[r2SCAN+rVV10] C8H4N2 (Pmn21): formation energy per atom = 0.2 eV per atom
[HSE] GaH2P3O10·2H2O (P2/c): computed VBM–CBM gap = 7.5 eV
[r²SCAN] Y₂MgRu₃ (P6₃/mmc, no. 194): magnetic polarization J = 0.21 T, P(EF) = 11 %
[r²SCAN] ordered In₀.₅Ga₁.₅O₃ (Cm, no. 8): stiffness matrix element C44 = 30.1 GPa, stiffness matrix element C55 = 64.2 GPa, stiffness matrix element C66 = 80.7 GPa, stiffness matrix element C15 = 50.7 GPa, stiffness matrix element C25 = 39.3 GPa, stiffness matrix element C35 = 25.9 GPa
[DD-RSH-CAM with spin-orbit coupling] SiSe (Cmc21): computed VBM–CBM gap = 1.2 eV
[HSE06 + spin-orbit coupling] Ba3Zn6Si4TeO20 (C2/m), holes: Seebeck coefficient S at room temperature and doping concentration 1e+18 cm⁻³ = 665 μV/K, Seebeck coefficient S at room temperature and doping concentration 1e+19 cm⁻³ = 467 μV/K, Seebeck coefficient S at room temperature and doping concentration 1e+20 cm⁻³ = 270 μV/K, Seebeck coefficient S at room temperature and doping concentration 1e+21 cm⁻³ = 82 μV/K
[r2SCAN+rVV10] KSb₃O₄Cl₂ (Amm2, no. 38): κ_lat along the a axis at room temperature from the phonon Boltzmann equation in r2SCAN = 3.38 W m⁻¹ K⁻¹, b-axis lattice thermal conductivity at room temperature from the Boltzmann transport equation with r2SCAN = 3.23 W m⁻¹ K⁻¹, c-axis lattice thermal conductivity at room temperature from the Boltzmann transport equation with r2SCAN = 1.01 W m⁻¹ K⁻¹, cutoff MFP giving half of the total lattice thermal conductivity at room temperature by the BTE with the r2SCAN meta-GGA = 14.9 nm, isotopically pure average lattice thermal conductivity at room temperature (r2SCAN, BTE) = 2.55 W m⁻¹ K⁻¹, four-phonon contribution to the total scattering rate of heat-carrying phonons at room temperature (BTE, r2SCAN) = 7.8 %
[r²SCAN] Rb3KZn2Sn2 (Pm): magnitude of the Zn quadrupole coupling constant = 38.2 MHz, highest pure quadrupole resonance frequency of zinc = 11.3 MHz
[r²SCAN] SrLa2S2F4 (I4/mmm): mean polar LO phonon energy = 43 meV
[GW (G0W0@r2SCAN)] monoclinic CuMnO₂: QP weight at the VBM = 0.65, QP weight at the CBM = 0.66
[r2SCAN+rVV10] amorphous Al64Si29Mg7 oxide (remark: a learned potential made the glass; this method failed its lab check; its conductivities tend to be low): thermal conductivity (Allen-Feldman, 300 K) = 1.23 W m⁻¹ K⁻¹, thermal diffusivity at room temperature = 0.550 mm²/s
[HSE] Sr₃Ta₂O₈ (C2/c, no. 15), (110)-oriented surface, SrO₂-terminated, with O beneath, from the bulk band edges: surface electron affinity χ = 0.1 eV
[GGA-PBEsol] Ca₂Ag₂SeTeF₂ (P4mm, no. 99): C33 = 81.09 GPa, C44 = 30.26 GPa, Poisson's ratio from the Hill-averaged bulk and shear moduli = 0.306, vL (polycrystal) = 4.138 km s⁻¹, aggregate shear-wave velocity VS = 2.190 km s⁻¹, elastic Debye temperature θD = 273.6 K
[r²SCAN] Y₃Sc₃ReTe₂ (P-62m, no. 189): ρλ figure of merit along the worst transport axis = 46.1 ×10⁻¹⁶ Ω m²
[r2SCAN+U] chromium(III) vanadate (CrVO₄) (C2/m, no. 12): magnetic ordering temperature in the mean-field approximation = 102 K, Curie-Weiss temperature θCW = 101 K
[r²SCAN] Sr₂InRuO₆ (P2₁/c, no. 14): bulk modulus K = 160 GPa
[r²SCAN] NbNi7 (Fm-3m): density of states N(E) averaged over approximately EF ± 0.2 eV = 0.883 states/eV per atom, spin polarization near the Fermi level = -74.60 %, highest spin moment of any atom = 0.974 μB
[r2SCAN shifted to the HSE06 gap] TlFePuO₆ (P-31c, no. 163): refractive index extrapolated to infinite wavelength = 2.53, high-frequency dielectric constant ε∞ = 6.41, real refractive index (589 nm) = 2.98, birefringence in the long-wavelength limit = 0.348, optical birefringence at 589 nm = 0.752, E_onset (direct absorption, α = 1/μm) = 2.22 eV
[r2SCAN+rVV10] CaPbMgCl₆ (P-31c, no. 163): computed minimum direct band gap = 4.64 eV, computed Eg (with SOC) = 3.64 eV
[r²SCAN] CoInTiS₃ (P2₁/m, no. 11): stiffness matrix element C46 = 5.8 GPa
[r2SCAN+rVV10] C₁₆H₁₆N₂O₄Zn (P2/c, no. 13): average Bader charge of N = -1.35 e, average Bader charge of H = 0.07 e, average Bader charge of Zn = 1.31 e, average Bader charge of C = 0.33 e, average Bader charge of O = -1.28 e
[HSE06+D3] FeNb2S6 (Cm), +1.6% uniaxial strain along [010]: computed lowest direct band-gap energy E_dir = 1.896 eV, elastic strain energy = 1.919 meV per atom, tension-positive uniaxial stress = 2.235 GPa
[HSE] spinel cadmium gallium oxide (Fd-3m, no. 227): computed minimum direct band gap = 3.50 eV, computed Eg (with SOC) = 3.40 eV; vs experimental value: band gap 3.5 eV (powder, diffuse reflectance)
[HSE] zinc blende indium monophosphide, cadmium dopant on an indium site adjacent to a phosphorus-on-indium antisite: pairing energy for EF at the VBM (positive if bound) = 0.63 eV, pairing energy for EF at midgap (positive if bound) = 0.63 eV, pairing energy for EF at the CBM (positive if bound) = 0.17 eV, pairing energy for neutral defects (positive if bound) = 1.48 eV